{"formula": "MgAlTiS₄", "sg": "Imma", "xc": "r2SCAN", "volume [Å³ per atom]": 19.5}
{"formula": "ordered Mo₁.₅W₁.₅Si", "sg": "R32", "xc": "r2SCAN", "volume [Å³ per atom]": 14.7}
{"formula": "SrLi2PtPb", "sg": "I4mm", "xc": "r2SCAN+SOC", "volume [Å³ per atom]": 23.0}
{"formula": "Na₂RhSbSe₄", "sg": "P2₁/m", "case": "superlattice, 2/2 stacking", "xc": "BEEF-vdW", "volume [Å³ per atom]": 24.1}
{"formula": "Li₂ThGeSeS₃", "sg": "Pm", "xc": "r2SCAN", "volume [Å³ per atom]": 22.2}
{"formula": "GaAl₂P₃", "sg": "I4̄m2", "case": "(001) in-plane biaxial strain of -2%", "xc": "MS-B86bl", "volume [Å³ per atom]": 20.4}
{"formula": "ZrNH", "sg": "P-62m", "xc": "r2SCAN", "volume [Å³ per atom]": 9.1}
{"formula": "CBrAs", "sg": "R3m", "xc": "HSE06+D3", "volume [Å³ per atom]": 33.8}
{"formula": "NiIr₂Zn₅", "sg": "I4/mmm", "xc": "r2SCAN", "volume [Å³ per atom]": 13.2}
{"formula": "Mg₂Ga₂Al", "sg": "P4/mbm", "xc": "r2SCAN", "volume [Å³ per atom]": 18.9}
{"formula": "ordered In₀.₂Al₀.₆Ga₀.₂P₀.₂As₀.₈", "sg": "Cm", "xc": "GFN1-xTB (tight binding)", "volume [Å³ per atom]": 22.7}
{"formula": "Ba3MgTaNbO9", "sg": "P3m1", "xc": "r2SCAN", "volume [Å³ per atom]": 13.7}
{"formula": "Ta₂Ru₂IrCo₃", "sg": "C2/m", "xc": "HSE06", "volume [Å³ per atom]": 13.2}
{"formula": "TiV2Al4", "sg": "I4/mmm", "xc": "r2SCAN", "volume [Å³ per atom]": 15.1}
{"formula": "Cs6CrAs4", "sg": "P63mc", "xc": "r2SCAN+rVV10", "volume [Å³ per atom]": 39.9}
{"formula": "Zr₅In₃", "sg": "Cmmm", "xc": "r2SCAN", "volume [Å³ per atom]": 22.3}
{"formula": "Zr₃V₃C", "sg": "Fd3̄m", "xc": "r2SCAN", "volume [Å³ per atom]": 16.6}
{"formula": "Gd₃YFe₄O₁₂", "sg": "Pm", "xc": "r2SCAN+U", "volume [Å³ per atom]": 11.5}
{"formula": "MnSe₂", "sg": "Cmmm", "xc": "PBEsol", "volume [Å³ per atom]": 19.0, "observed": "MnSe2 (Pa-3): volume 22.02 Å³/atom (diffraction)"}
{"formula": "Cs2RbTaPo4", "sg": "I-42m", "xc": "r2SCAN+rVV10", "volume [Å³ per atom]": 47.2}
{"formula": "Tl2AsF5", "sg": "Cmcm", "xc": "r2SCAN+rVV10", "volume [Å³ per atom]": 17.0}
{"formula": "Fe₇Ga₃As", "sg": "P6₃/mmc", "xc": "r2SCAN", "volume [Å³ per atom]": 13.0}
{"formula": "Zn₂SnSSe₂", "sg": "Imm2", "xc": "r2SCAN", "volume [Å³ per atom]": 20.8}
{"formula": "α-TeO₂", "sg": "P4₁2₁2", "case": "uniaxially strained by +1% along [001]", "xc": "r2SCAN", "volume [Å³ per atom]": 15.0, "observed": "unstrained TeO2 (P41212): volume 14.66 Å³/atom (diffraction)"}
{"formula": "Y₂HfIr₃", "sg": "P4/mmm", "xc": "LDA", "volume [Å³ per atom]": 18.2}
{"formula": "C₁₇H₁₃F₃O₂S", "sg": "P1̄", "xc": "r2SCAN+rVV10", "volume [Å³ per atom]": 10.4}
{"formula": "C6H6Br2N2O", "sg": "P-1", "xc": "r2SCAN+D3(BJ)", "volume [Å³ per atom]": 11.8}
{"formula": "K2PaTaO6", "sg": "P4mm", "xc": "r2SCAN", "volume [Å³ per atom]": 14.8}
{"formula": "CsHfBr₃", "sg": "P6₃/mmc", "xc": "LDA", "volume [Å³ per atom]": 29.0}
{"formula": "BaVO₂(AsO₄)", "sg": "P2₁/c", "xc": "r2SCAN", "volume [Å³ per atom]": 14.5}
{"formula": "2H delafossite CuCoO₂", "xc": "PBEsol", "volume [Å³ per atom]": 9.7, "observed": "CuCoO2 (R-3m): volume 10.05 Å³/atom (diffraction)"}
{"formula": "C₆H₂₂Br₄N₂Sn", "sg": "P1̄", "xc": "rVV10", "volume [Å³ per atom]": 11.5}